Simulation summary

We ran r2SCAN meta-GGA on tetragonal YSiGeNbS8 (I-4m2) (-2% biaxial strain in the (001) plane) and found that its computed band gap is 1.07 eV.
When antifluorite K2S is calculated with DFT (PBEsol) (remark: without LO-TO splitting), the highest zone-center phonon frequency is 166 cm⁻¹.
We ran r2SCAN meta-GGA on tetragonal nickel beryllium carbide Ni2Be12C3 (I4/mmm) and found that its formation energy is -0.26 eV per atom.
When orthorhombic BeAlBS4 (Pnma) is calculated with r2SCANh, the net magnetic moment is 0.00 μB per atom.
When tetragonal strontium copper silicide SrCu2Si2 (I4/mmm) is calculated with r2SCAN meta-GGA (remark: doubtful: it includes the strain energy of another functional's geometry), the formation energy is -0.37 eV per atom.
We ran DFT (PBE) on cubic Mo-V compound MoV2 (Fd-3m) and found that its computed band gap is 0.00 eV.
In experiments on unstrained PbS (Fm-3m), the volume is 25.91 Å³/atom (150 K, diffraction). When galena (PbS) (Fm-3m) (+3.6% biaxial strain in the (001) plane) is calculated with r2SCAN meta-GGA, the volume is 28.4 Å³ per atom.
We ran r2SCAN meta-GGA on Hf2CS MAX phase (P63/mmc) and found that its density is 11.20 g/cm³, its cohesive energy is 7.31 eV/atom and its states at Fermi level is 0.144 per eV per atom.
When Ba2SbCl (R-3m) is calculated with r2SCAN+rVV10, the density is 4.61 g/cm³, the energy above competing phases is 76 meV/atom and the cohesive energy is 4.07 eV/atom.
We ran r2SCAN meta-GGA on gamma'-MoC (P63/mmc) and found that its volume is 10.4 Å³ per atom.
When As3PS6 (P1) is calculated with r2SCAN+D4, the volume is 24.2 Å³ per atom.
We ran DFT (PBEsol) on hexagonal Zn-Al compound ZnAl (P63/mmc) and found that its density is 5.03 g/cm³ and its states at Fermi level is 0.34 per eV per atom.
We ran r2SCAN meta-GGA on orthorhombic yttrium magnesium boride YMgB4 (Cmmm) and found that its bulk modulus is 161 GPa.
We ran r2SCAN meta-GGA on orthorhombic strontium aluminum sulfide SrAl2S4 (Fdd2) and found that its formation energy is -1.66 eV per atom.
We ran DFT (PBEsol) on InGaAl2N4 (I-4) and found that its lowest optical phonon at the zone centre (negative if imaginary) is 175.2 cm⁻¹, its mean lattice thermal conductivity at 300 K is 58.76 W/(m K), its lattice thermal conductivity across the c axis at 300 K is 60.45 W/(m K) and its mean lattice thermal conductivity at 300 K with a single isotope of each element is 60.01 W/(m K).
When monoclinic Mg4TeSe3 (Cm) is calculated with vdW-DF-C09 (remark: doubtful: it includes the strain energy of another functional's geometry), the energy of mixing from MgTe and MgSe in the P63mc structure is 16.36 meV/atom.
We ran the Bethe-Salpeter equation (on r2SCAN's bands) on CsLi2TlI4 (P-4m2) and found that its binding energy of the lowest singlet exciton by the Bethe-Salpeter equation is 0.502 eV and its height of the lowest singlet exciton above the lowest triplet is 75.6 meV.
We ran r2SCAN meta-GGA on CoBeSi (Imm2) and found that its formation energy is -0.33 eV per atom.
When rock-salt NbC (Fm-3m) (+2.4% uniaxial strain along [110]) is calculated with r2SCAN meta-GGA, the lowest optical phonon at the zone centre (negative if imaginary) is 480.7 cm⁻¹.
When Zn2PCl (Pmc21) is calculated with r2SCAN+rVV10, the volume is 21.4 Å³ per atom.
We ran DFT-LDA on cubic Li-Ru-Al compound LiRuAl2 (Fm-3m) and found that its lowest optical phonon at the zone centre (negative if imaginary) is 236.7 cm⁻¹.
We ran HSE06 hybrid DFT on Ba2SbI (Fd-3m) and found that its computed band gap is 1.50 eV.
When rhombohedral yttrium zirconium hydride Y2ZrH8 (R-3m) is calculated with anisotropic Eliashberg theory in r2SCAN, the superconducting temperature by anisotropic Eliashberg theory in r2SCAN is 0.6 K.
We ran DFT (PBE) on cubic V-Mo-Sn compound V4Mo3Sn (Im-3m) and found that its density is 8.40 g/cm³, its cohesive energy is 5.49 eV/atom and its states at Fermi level is 0.58 per eV per atom.
When orthorhombic hafnium nickel silicide Hf3Ni2Si3 (Cmcm) is calculated with DFT (PBE), the net magnetic moment is 0.00 μB per atom.
We ran r2SCAN meta-GGA on anti-CdI2-type Ti2O (P-3m1) and found that its volume is 12.1 Å³ per atom.
Experimentally, KSbF6 (cubic, Ia-3) has a density of 3.457 g/cm³. When KSbF6 (P42/mcm) is calculated with r2SCAN meta-GGA, the density is 3.43 g/cm³, the energy above competing phases is -241 meV/atom and the cohesive energy is 3.86 eV/atom.
We ran r2SCAN meta-GGA on MgAu2 (I4/mmm) and found that its volume is 17.6 Å³ per atom.
When α-Li3AlH6 is calculated with HSE06 hybrid DFT, the computed least direct gap is 4.92 eV.
We ran r2SCAN meta-GGA on cubic francium thallium aluminum fluoride Fr2TlAlF6 (Fm-3m) and found that its volume is 19.1 Å³ per atom.
We ran r2SCAN+rVV10 on orthorhombic mercury tin sulfide HgSnS3 (C2221) and found that its density is 5.25 g/cm³, its energy above competing phases is 78 meV/atom and its cohesive energy is 3.02 eV/atom.
When monoclinic CsSbO2 (C2/c) is calculated with r2SCAN meta-GGA, the density is 4.94 g/cm³ and the cohesive energy is 3.86 eV/atom.